Calculated properties

We ran r²SCAN on PdIrVO6 (P-31c) and found that its field gradient Vzz (V) is -1.64 ×10²¹ V/m², its field gradient's asymmetry (V) is 0.00, its quadrupole coupling size (V) is 2.07 MHz, its highest NQR line (V) is 0.443 MHz, its field gradient Vzz (O) is -10.2 ×10²¹ V/m² and its field gradient's asymmetry (O) is 0.94.
We ran r²SCAN+D4 on Sb4Se2S (R-3m) and found that its shear modulus is 19 GPa and its Young's modulus is 48 GPa.
We ran r²SCAN+SOC on C20H12FeN8Pd (P-1) and found that its undoped conductivity over relaxation time (best conducting, 900 K) is 0.00025 ×10¹⁸ per Ω m s, its undoped conductivity over relaxation time (second, 900 K) is 0.00018 ×10¹⁸ per Ω m s and its undoped conductivity over relaxation time (third, 900 K) is 4e-05 ×10¹⁸ per Ω m s.
When PtAu3 (P4/mmm) is calculated with HISS, the computed band gap is 0.0 eV.
We ran r²SCAN with hybrid band edges on a GaN channel with an amorphous Ga0.7Sc0.3O1.5 dielectric (remark: a learned potential made the glass) and found that its hole barrier is 1.162 eV.
When Pd2CuSn2 (P-3m1) is calculated with PET-OMat-S (machine-learned potential), the lowest optical phonon at the zone centre (negative if imaginary) is 63.25 cm⁻¹.
We ran PBEsol on MgAl2GeN4 (I-4) and found that its lowest optical phonon at the zone centre (negative if imaginary) is 268.8 cm⁻¹, its mean electronic relative permittivity is 4.913, its long-wavelength refractive index (mean over directions) is 2.217 and its birefringence (extraordinary less ordinary index) is -0.014.
When ScGaAl2N4 (Cmmm) is calculated with mBEEF, the formation energy is -1.1 eV/atom.
When kesterite Ag2ZnSiS4 is calculated with r²SCAN+rVV10, the static dielectric constant is 8.
When O vacancy in Lu2ZrO5 (Cmcm) (site 8f at 0 0.05 0.62, in the growth that favours it most) is calculated with r²SCAN with HSE06 band edges, the formation energy with Fermi level at valence band top (charge +2) is -5.81 eV, the formation energy with Fermi level at valence band top (charge +1) is -2.72 eV, the formation energy with Fermi level at valence band top (charge 0) is 1.39 eV, the formation energy with Fermi level at valence band top (charge -1) is 6.61 eV and the formation energy with Fermi level at valence band top (charge -2) is 12.49 eV.
When ordered Sn0.5Ge0.5Se2 (P2221) (2 + 2 superlattice) is calculated with DD-PBE0, the computed band gap is 2.4 eV.
We ran PBEsol on CuSn6Sb2 (P-62m) (on the lattice of CuIn6Sb2) and found that its computed band gap is 0.0 eV.
We ran r²SCAN+rVV10 on glassy Ga2O3-ZnO-WO3 (molar ratio 36.1:44.9:19) (remark: a learned potential made the glass) and found that its density is 5.61 g/cm³.
When AlNb3O6 (P6322) is calculated with HSE06 (remark: without LO-TO splitting), the highest zone-center phonon is 761 cm-1.
We ran r²SCAN on ZrTaMo2 (Imm2) and found that its interband ε2 (0.5 eV) is 89, its interband ε2 (0.75 eV) is 51, its interband ε2 (1 eV) is 37, its interband ε2 (1.25 eV) is 31, its interband ε2 (1.5 eV) is 30 and its interband ε2 (2 eV) is 27.
When strontium hafnate (Pnma) (at 600 K) is calculated with r²SCAN, the median free path (heat carriers) is 6.3 nm, the median speed (heat carriers) is 2.7 km/s and the median lifetime (heat carriers) is 2.4 ps.
When YMg2Sb2 (P-3m1) is calculated with r²SCAN+rVV10, the mean Bader basin volume (Y) is 18.5 Å³, the mean Bader basin volume (Mg) is 7.3 Å³ and the mean Bader basin volume (Sb) is 50.5 Å³.
When V6IrGe (Pm-3) is calculated with r²SCAN, the colour CIELAB (L*) is 84, the colour CIELAB (a*) is -1, the colour CIELAB (b*) is 2 and the colour CIELAB (C*) is 2.
When Na3Gd(CO3)3 (Ama2) is calculated with r²SCAN, the elastic constant (C11) is 149 GPa, the elastic constant (C12) is 38.5 GPa, the elastic constant (C13) is 48.9 GPa, the elastic constant (C22) is 139 GPa, the elastic constant (C23) is 47.4 GPa and the elastic constant (C33) is 80.3 GPa.
When the S–S complex (SN–SN) in gallium nitride is calculated with HSE06, the binding energy (positive if they attract) (Fermi level at the valence band's top) is -0.50 eV, the binding energy (positive if they attract) (Fermi level at mid-gap) is -0.50 eV, the binding energy (positive if they attract) (Fermi level at the conduction band's bottom) is -0.50 eV and the binding energy (positive if they attract) (between neutral defects) is -0.50 eV.
When P63/mmc CuScO2(10-10) on I4/mmm OsAl2(001) is calculated with r²SCAN+rVV10 with HSE06 band edges, the valence offset (film less substrate) is -1.51 eV and the conduction offset (film less substrate) is 1.11 eV.
We ran r²SCAN+rVV10 on LaAuBi (P63/mmc) and found that its states at the Fermi level per eV per atom of its element (La 5d) is 0.055, its states at the Fermi level per eV per atom of its element (La 4f) is 0.014, its states at the Fermi level per eV per atom of its element (Au 5d) is 0.005, its states at the Fermi level per eV per atom of its element (Bi 6s) is 0.007 and its states at the Fermi level per eV per atom of its element (Bi 6p) is 0.026.
We ran r²SCAN on La2AgSn (P4/mmm) and found that its field gradient Vzz (La) is 6.69 ×10²¹ V/m², its field gradient's asymmetry (La) is 0.12, its quadrupole coupling size (La) is 33.3 MHz, its highest NQR line (La) is 7.13 MHz, its field gradient Vzz (Ag) is -1.92 ×10²¹ V/m² and its field gradient's asymmetry (Ag) is 0.00.
We ran r²SCAN+D3(BJ) on C3H3N7O3 (P-1) and found that its volume is 11 Å³/atom. Measurements on it find a volume of 10.86 Å³/atom (150 K, diffraction).
We ran r²SCAN on SrBiIn2O6 (R3) and found that its electron effective mass is 3.00 m_e.
We ran r²SCAN+U on Cu2VO3(AsO4) (Cm) and found that its electrons per atom (filled shells, Cu 3d) is 9.1, its band centre from the valence band top (filled shells, Cu 3d) is -2.99 eV, its electrons per atom (filled shells, V 3d) is 2.9, its band centre from the valence band top (filled shells, V 3d) is -3.40 eV, its electrons per atom (filled shells, As 4s) is 0.5 and its band centre from the valence band top (filled shells, As 4s) is -8.73 eV.
When CrRu2Zn2 (I4/mmm) is calculated with r²SCAN, the shear modulus is 71.3 GPa, the Young's modulus is 187 GPa, the Poisson ratio is 0.31, the density is 9.63 g/cm³, the hydrostatic bulk modulus is 164 GPa and the universal anisotropy index is 2.4.
When Sc3MnIn3Ge2 (P-62m) is calculated with r²SCAN+SOC, the magnetic anisotropy constant is 0.26 MJ/m³ and the magnetic anisotropy energy is 0.29 meV per magnetic atom.
We ran HSE06 on a (102)-oriented Bi2Cu2O2TeSe surface (P4mm) (O termination above Cu and Te, from the bulk band edges) and found that its surface electron affinity is 4.1 eV.
When ordered NaBr0.5Cl0.5 (R-3m) is calculated with HSE06, the computed band gap is 5.6 eV.
We ran r²SCAN with HSE06 band edges on a Ba vacancy (VBa) in BaMgO2 (P4/nmm) (remark: further charges may be stable) and found that its unpaired electrons (charge -1) is 1 and its unpaired electrons (charge -2) is 0.00.
When Nb2Co2InBi (I-42d) is calculated with r²SCAN, the volume is 18 Å³/atom.